Computed values

According to PET-MAD-S 1.6 (machine-learned potential), hafnium tin oxide (HfSnO₄) (Cmmm, orthorhombic) has a minimum optical phonon frequency ω_min at the Γ point (imaginary modes negative) of 118.7 cm^-1, an average lattice thermal conductivity at 300 K of 31.02 W m⁻¹ K⁻¹ and a κ_l,avg (300 K, no isotope scattering) of 31.61 W m⁻¹ K⁻¹.

At the r²SCAN level, LaMg2TaN4 (Pmn21) (at 300 K) shows a lattice thermal conductivity along the a axis within a single 100 nm grain of 6.4 W m⁻¹ K⁻¹, a lattice thermal conductivity along the b axis within a single 100 nm grain of 2.7 W m⁻¹ K⁻¹ and a lattice contribution to the thermal conductivity along c within one grain of size 100 nm of 4.4 W m⁻¹ K⁻¹.

At the r2SCAN+rVV10 level, mercury cadmium sulfide (HgCd₃S₄) (P4̄3m, cubic) (for T = 300 K) shows an ω at 50% κ_ph accumulation (100 nm grains) of 53 cm^-1 and an ω at 90% κ_ph accumulation (100 nm grains) of 119 cm^-1.

According to GGA-PBEsol, iron cobalt germanide (Fe₆CoGe) (P4/mmm, tetragonal) has a current-weighted MFP at 300 K of 14 nm and a spin polarisation of the current towards the majority spin of 82 %.

Experimentally, RbCuC2 (P42/mmc) has a highest zone-centre phonon of 1949 cm⁻¹ (powder, FT-Raman). At the r²SCAN level, RbCuC2 (P4/mmm) (remark: without LO-TO splitting) shows a maximum zone-center phonon frequency (no LO-TO splitting) of 1986 cm^-1.

According to r²SCAN, Sr3CrN3 (P63/m) has an enthalpy of formation of -0.98 eV/atom.

At the r²SCAN level, BaTi2As2O (P4/mmm) shows a 4p orbital population per As atom (occupied states) of 4.2, an As 4p-band center vs. E_F (occupied states) of -2.76 eV, a 2p orbital population per O atom (occupied states) of 4.9 and an O 2p-band center vs. E_F (occupied states) of -6.41 eV.

At the GGA-PBEsol level, cadmium mercury zinc sulfide (Cd₂Hg₂ZnS₅) (R3m, rhombohedral) (+1.5% (0001) biaxial strain) shows a minimum optical phonon frequency ω_min at the Γ point (imaginary modes negative) of 21.87 cm^-1.

According to r²SCAN, Ta3In (Pm-3n) (at 6 GPa) has an a-axis lattice constant of 5.244 Å, a density of 15.15 g/cm3, an average nearest-neighbor distance of 2.699 Å and a mean distance d_avg of the 14 nearest atoms from the Ta site of 3.047 Å.

According to r²SCAN, the Fe-Co compound Fe₅Co₃ (R3̄m, rhombohedral) has an incompressibility of 206 GPa.

At the r²SCAN level, Y3Co2Ga9 (Immm) shows a C44 of 82.5 GPa, a C55 of 80.6 GPa and a C66 of 73.0 GPa.

According to HSE, thallium lithium zinc sulfide (TlLiZnS₂) (I4̄m2, tetragonal) has a theoretical VBM–CBM gap of 2.59 eV.